DFT results

Hf4FeCuP2 (Pm) / DFT (r2SCAN) / net spin moment 0.0 μ_B/atom
rhombohedral La5Fe2B6 (R-3m) / Meep, on r2SCAN+rVV10 / dense-line contrast of the mask 93.9 % / best focus (BF) difference between two pitches on the photomask 10.8 nm
tetragonal SnGeO4 (I41md), Al_Sn / r2SCAN with HSE06 band edges (remark: further charges may be stable) / FWHM at room temperature of the luminescence from electron capture by a centre of charge 0 0.66 eV
tetragonal Ag2InGaTe4 (I-4) / DFT (r2SCAN) / lowest optical phonon frequency at Γ (imaginary shown as negative) 29.51 cm⁻¹
monoclinic Ca2ZnSn2 (C2/m) / r2SCAN+SOC / density of states within about 0.2 eV of the Fermi energy 0.231 states/eV per atom
tetragonal CuGa3As2Te2 (114) (P-4m2), outermost layer CuGa3As2Te2, subsurface CuGa3As2Te2 / r2SCAN+rVV10 / outward shift δz of outer As atoms with respect to mid-slab 0.15 Å / outward shift δz of outer Cu atoms with respect to mid-slab -0.50 Å
monoclinic In5Bi (C2/m) / DFT (r2SCAN) / unscreened free-carrier plasma energy ħω_p 7.71 eV / lowest bare plasma energy over all polarisations 7.19 eV / energy of the lowest plasmon mode 11.22 eV / plasmonic quality factor −ε1/ε2 at 633 nm 1.2 / solar-weighted absorptance of an optically thick sample 16 % / luminous transmittance of a 10 nm thick film 13 %
HfTi2Fe9 (R-3m) / DFT (r2SCAN) / cell volume per atom 13 Å3/atom
tetragonal V2AuGa (P4/nmm) / DFT (r2SCAN) / net spin moment 0.0 μ_B/atom
CaBiTaO5 (P21) / r2SCANh (remark: without LO-TO splitting) / highest optical phonon frequency at Γ 861 cm⁻¹
rhombohedral La2FeSnO6 (R-3), Zr_La, 1 in 6 / HSE12s (remark: not the ground state) / calculated E_LUMO − E_HOMO 2.754 eV / total magnetic moment per cell 13 Bohr magnetons / largest atomic spin magnetic moment 4.265 Bohr magnetons
tetragonal RbGdTe4 (P4/nbm), at 300 K / r2SCAN+rVV10 / median phonon group velocity (heat-carrying modes, κ_max direction) 1.5 km s⁻¹ / τ_median of heat carriers along the axis of largest κ 9.8 ps
tetragonal CaLaRh5As2 (P4/mmm) / DFT (r2SCAN) / ρλ product along the least favorable axis 24.1 ×10⁻¹⁶ Ω m²
orthorhombic LaYInSn (Amm2) / DFT (r2SCAN) / ε″ (interband, 3 eV) 12 / ε″ (interband, 5 eV) 11
tetragonal RbAlF4 (rubidium tetrafluoroaluminate) (P4/mbm) / DFT (r2SCAN) / cell volume per atom 14 Å3/atom; vs measured: volume = 13.74 Å³/atom (diffraction)
hexagonal AgCuGa2O4 (P-6m2), at 4.5 GPa / MACE-MPA-0 (machine-learned potential) / cell volume per atom 12 Å3/atom
rhombohedral LaMg3Ni8 (R3m) / DFT (r2SCAN) / D(EF) 0.77 per eV per atom
tetragonal HfNbGa6 (P4/mmm) / DFT (r2SCAN) / dNN(Ga–Ga) 2.70 Å / shortest Hf–Ga bond length 2.70 Å / shortest Nb–Ga bond length 2.70 Å
monoclinic Bi4Te5S (Cm) / r2SCAN+rVV10 and r2SCAN / longitudinal piezoelectric e constant maximised over direction 0.49 C/m² / maximum d33 over all directions 17.4 pC/N / maximum shear piezoelectric charge constant 36.6 pC/N / magnitude of the hydrostatic piezoelectric coefficient dh 9.5 pC/N / maximum longitudinal piezoelectric voltage coefficient 60.2 mV m/N / largest squared thickness coupling factor 1.7 %
HfRh4 (I4/m) / DFT (r2SCAN) / B0 239 GPa
orthorhombic CaIr5P2 (Immm) / DFT (r2SCAN) / ħω_p 3.73 eV / rms Fermi velocity ⟨v_F²⟩^(1/2) 4.16 ×10⁵ m/s / ρ·λ 16.1 ×10⁻¹⁶ Ω m² / min. plasma freq. 3.10 eV / maximum plasma energy ħω_p 4.09 eV / ρλ product along the best axis 13.1 ×10⁻¹⁶ Ω m²
orthorhombic bismuth iron oxide, at 6 GPa / PET-OMat-S (machine-learned potential) (remark: not the ground state) / cell volume per atom 12 Å3/atom; vs measured: BiFeO3 (R3c) at ambient pressure: volume = 12.36 Å³/atom (296 K, diffraction)
NaGaSeTe (I212121) / DFT (r2SCAN) (remark: without LO-TO splitting) / highest optical phonon frequency at Γ 243 cm⁻¹
L10-ordered PdFe / DFT (PBEsol) (remark: not the ground state) / cell volume per atom 13 Å3/atom